Computed values

NiMn₂TiO₆ in No. 146; r2SCAN+U; formation enthalpy -2.22 eV atom⁻¹
Zr2TiC3 in I4/mmm; LDA; formation enthalpy -0.87 eV atom⁻¹
LiMn₂InO₄ in No. 65; r2SCAN+U; formation enthalpy -1.98 eV atom⁻¹
rock-salt NaBr in Fm-3m; LDA; polycrystalline shear modulus in the Voigt-Reuss-Hill approximation 14.29 GPa; Hill-averaged Young's modulus 36.44 GPa; elastic stiffness constant C11 59.04 GPa; elastic stiffness constant C12 11.05 GPa; elastic stiffness constant C44 9.96 GPa; highest zone-center phonon frequency of the computed cell 166.5 cm^-1 [lab value: shear modulus = 11.71 GPa (rock salt, 300 K, Hill average of single-crystal elastic constants, ultrasonic pulse), Young's modulus = 28 GPa (cubic, 293 K, polycrystalline average calculated from single-crystal elastic data), C11 = 39.65 GPa (300 K), C12 = 9.7 GPa (rock-salt, single crystal, 293 K), C44 = 10.7 GPa (4.2 K)]